First-principles data

AlRu3Ge2 in P4/mmm, tetragonal / DFT (r2SCAN) / average Bader volume per Ru atom: 17.2 Å³ / average Bader volume per Al atom: 5.1 Å³ / average Bader volume per Ge atom: 11.9 Å³
Fe3Si in Pm-3n / revTPSS / mean atomic volume: 11.0 Å3/atom [experimental value: Fe3Si (Fm-3m): volume = 11.34 Å³/atom (diffraction)]
NiYSi in I4_1md, tetragonal / DFT (r2SCAN) / ⟨q_Bader⟩(Y): 1.75 e / ⟨q_Bader⟩(Ni): -1.02 e / ⟨q_Bader⟩(Si): -0.73 e
Mg2Ti3 in R-3m, rhombohedral, (0001) in-plane biaxial strain of -2.4%, no out-of-plane cell relaxation / EAM (force field) / frequency of the lowest Γ-point optical mode (negative values denote imaginary frequencies): 180.0 cm-1
NiP4O11 in P2_1/c, monoclinic / r2SCAN+U / E_f: -2.23 eV per atom
HfO2 in P4_2/nmc, tetragonal / a calculation of effective masses (r2SCAN on HSE06's structure, without spin-orbit coupling) / minimum directional electron effective mass: 0.88 mₑ / heaviest principal electron mass: 1.20 mₑ / electron density-of-states effective mass: 1.13 mₑ / interband spacing to the next-higher band at the electron band edge: 0.03 eV / minimum energy separation to the next conduction band for states near the CBM: 0.00 eV / absolute CBM offset between spin channels: 0.00 eV
Zn2SiO4 in I-42m, tetragonal / rigid-ion Morse (force field) / bulk elastic modulus: 112 GPa
Ba12Ag6Au in R-3 / DFT (r2SCAN) / E_hull: 65 meV/atom / cohesive energy per atom: 2.57 eV per atom / ρ_calc: 4.64 g/cm3 / energy of formation including the spin-orbit interaction: -0.196 eV per atom
Sn3Au4Ba2Ge in P-4m2, tetragonal, 119Sn Mössbauer effect / DFT (r2SCAN) / average isomer shift relative to CaSnO3 or SnO2: 2.02 mm/s
V3Zn2O8 in P6_3mc, hexagonal / r2SCAN+U shifted to the HSE06 gap / refractive index at 589 nm (E ⊥ c): 2.78 / index of refraction along c at a wavelength of 589 nm: 2.26
RhNi4Ta in F-43m, cubic / DFT (r2SCAN) / electronic density of states N(EF) with SO coupling: 0.75 per eV per atom / E_coh (SOC): 5.47 eV per atom
CoCO3 in R-3c, rhombohedral / MS2 / effective isotropic shear modulus μ: 59.9 GPa / isotropic modulus of elasticity E: 156 GPa / Poisson's ratio (polycrystalline average): 0.302 / stiffness matrix element C11: 261 GPa / stiffness matrix element C12: 112 GPa / stiffness matrix element C13: 81.5 GPa